Computed values

WPt12Zn3 (space group #123) by DFT-r2SCAN => plasma frequency ωp 3.62 eV, Fermi-surface rms average of vF 3.01 ×10⁵ m/s, ρ0 × λ 12.6 ×10⁻¹⁶ Ω m², ħω_p,min 2.51 eV, Drude plasma energy (maximum over directions) 4.06 eV, ρ × λ (best axis) 10.1 ×10⁻¹⁶ Ω m²
Mg2Pd8Si (space group #71) by DFT-r2SCAN => average Bader volume per Mg atom 5.4 Å³, average Bader volume per Pd atom 18.5 Å³, average Bader volume per Si atom 9.4 Å³
MgZr2Al (space group P4/mmm), neutral Al vacancy, 36-atom cell, from the pure elements by DFT-HSE06 (remark: doubtful: it includes the strain energy of another functional's geometry) => formation enthalpy 3.52 eV
Sc2PdGa2 (space group #127) by DFT-r2SCAN => average Bader volume per Sc atom 11.8 Å³, average Bader volume per Pd atom 24.8 Å³, average Bader volume per Ga atom 20.9 Å³
Na2UTeO7 (space group #40) by DFT-r2SCAN => isochoric specific heat capacity (298 K) 0.409 J/(g K)
Sr2Ca4SeTe5 (space group #12), -2% axial strain in the [010] direction by DFT-HSE06 => unit-cell parameter a 7.892 Å, lattice parameter b 13.35 Å, lattice parameter c 7.887 Å, crystallographic density Dx 4.451 g/cm3, average nearest-neighbor distance 3.131 Å, shortest Te–X distance (X in the first shell) 3.146 Å
Sr2BiIrO6 (space group P21/c), (111) surface, ending in O over O and 2 O by DFT-r2SCAN => sphere-integrated magnetic moment of the topmost iridium atoms 0.70 Bohr magnetons
RbNa2BO3 (space group Pmmn), electrons by r2SCAN + SOC => maximum power factor per unit relaxation time (PF/τ) at 300 K 2.9 ×10¹⁰ W/(m K² s), maximum power factor per unit relaxation time (PF/τ) at 600 K 8.0 ×10¹⁰ W/(m K² s), maximum power factor per unit relaxation time (PF/τ) at 900 K 15 ×10¹⁰ W/(m K² s)
Y5RhIn4 (space group #123) by DFT-r2SCAN => Y 4d electron count per atom (filled states) 2.1, mean energy of the filled yttrium 4d states measured from the Fermi level -2.05 eV, Rh 4d electron count per atom (filled states) 8.4, mean energy of the filled rhodium 4d states measured from the Fermi level -2.50 eV, In 5s electron count per atom (filled states) 1.2, mean energy of the filled indium 5s states measured from the Fermi level -5.82 eV
MgHfO3 (space group #161), at T = 600 K by DFT-r2SCAN => phononic part of the thermal conductivity 5.4 W/mK, lattice thermal conductivity κl in the absence of isotopic disorder 5.4 W/mK, κ_lat (grain size 100 nm) 3.9 W/mK, lattice contribution to the thermal diffusivity 1.6 mm²/s, constant-volume volumetric heat capacity ρc_v 3.38 MJ/(m³ K), mode-heat-capacity-weighted average anharmonic linewidth as a percentage of frequency 3.2
CaYB4 (space group P6/mmm) by rev-vdW-DF2 => average DOS within approximately ±0.2 eV of the Fermi level 0.259 states/eV per atom
V3TiC2Ge2 (space group #156) by PET-OMat-S (machine-learned potential) => E_f -0.61 eV per atom
W2O7 (space group R3) by DFT-r2SCAN (remark: the magnetic order is undecided) => largest atom-resolved magnetic moment 0.57 Bohr magnetons, saturation magnetization 0.09 T, energy of the lowest non-ferromagnetic order relative to the ferromagnetic state 0.0 meV per magnetic atom
SrPtZn6 (space group #123) by DFT-r2SCAN => real part of the dielectric constant at a wavelength of 633 nm -19, ε2 at 633 nm 14
LaAuOSe (space group Cmme), (111) surface, ending in half a plane of Au over Se by DFT-r2SCAN => isotropic part of the surface stress tensor (positive for tension) 0.6 N/m
Sc5Sb4Se(10-17) slab (space group #166) by r2SCAN+rVV10 => E_vac − EF 4.01 eV
F-43m GaSb(100) on Pnma MoO3(100) by r2SCAN+rVV10 => ideal work of separation (W_sep) 0.49 J/m2, shortest interatomic distance across the interface 1.94 Å, interfacial dipole energy -2.18 eV
cubic InP (100)/tetragonal Cu2ZnSnSe4 (100) junction by r2SCAN+rVV10 => shortest interatomic distance across the interface 2.21 Å
C20H16Cl2O4 (space group #2) by DFT-HSE06 => calculated minimum direct energy gap 3.13 eV, bandgap calculated with spin–orbit coupling (SOC) 3.13 eV
LaYTeO6 (space group #163) by DFT-r2SCAN => average Bader volume per La atom 19.7 Å³, average Bader volume per Y atom 12.7 Å³, average Bader volume per Te atom 8.5 Å³, average Bader volume per O atom 15.6 Å³
Bi4Ta2O11 (space group #2) by DFT-r2SCAN => m*_DOS (electrons) 4.4 m₀, Nc at 300 K 2.3e+20 cm⁻³, spacing of the two lowest CBs 0.01 eV, hole effective mass mh* 5.1 m₀, effective hole mass for density of states calculations 7.8 m₀, NV (300 K) 5.5e+20 cm⁻³
α-CsSnBr3 by r2SCAN+rVV10 => E_f -1.35 eV per atom
BaPdBi2 (space group #65) by r2SCAN+rVV10 => CIELAB lightness L* 74, a* value 2, yellowness (b*) 6, chroma (C*ab) 6
ordered CdAs0.25P1.75 (space group #3) by DFT-r2SCAN => harmonic average of the effective mass of holes over crystal directions 0.590 m₀, Voigt–Reuss–Hill shear modulus 27.85 GPa, polycrystalline Young's modulus (Hill) 70.92 GPa, highest zone-center phonon frequency of the computed cell 444.3 cm^-1, mixing energy relative to CdAs2 and CdP2 in the I4122 structure 6.962 meV/atom, isotropic Poisson ratio (VRH) 0.273
KYMnWO6 (space group #4) by DFT-r2SCAN => crystallographic density Dx 6.16 g/cm3, ΔE vs. competing phases 20 meV/atom, cohesive energy per atom 6.01 eV per atom
FeAlF5 (space group #71) by r2SCAN+U => volume per atom 11.8 Å^3/atom; vs experimental value: volume = 11.71 Å³/atom (diffraction)
LaAgAu4 (space group F-43m) by DFT-r2SCAN => R(450 nm) 51 %, R(550 nm) 52 %, R(633 nm) 54 %, R(650 nm) 54 %
Ba3Sb2O (space group #55) by HSE06 + SOC => Seebeck coefficient S (undoped, DOS scattering, 600 K) -87 uV/K, Seebeck coefficient S (undoped, DOS scattering, 900 K) -80 uV/K
Sc2FeRuRh4B2 (space group #127) by DFT-r2SCAN => main component Vzz of the EFG tensor at Sc -2.25 ×10²¹ V/m², Sc quadrupolar asymmetry parameter ηQ 0.84, absolute value of the nuclear quadrupole coupling constant of scandium 12.0 MHz, highest Sc NQR frequency 2.37 MHz, main component Vzz of the EFG tensor at Fe -1.54 ×10²¹ V/m², Fe quadrupolar asymmetry parameter ηQ 0.00
Ca6Se3TeS2 (space group #12) by mBJ => harmonic average of the effective mass of holes over crystal directions 0.560 m₀
InSiSe3 (space group #162) by DFT-HSE06 => calculated minimum direct energy gap 2.11 eV
TiPd3In2 (space group #123) by DFT-r2SCAN => Ti 3d projected DOS at the Fermi level (states/eV per Ti atom) 0.69, Pd 4d projected DOS at the Fermi level (states/eV per Pd atom) 0.12, In 5s projected DOS at the Fermi level (states/eV per In atom) 0.046, In 5p projected DOS at the Fermi level (states/eV per In atom) 0.24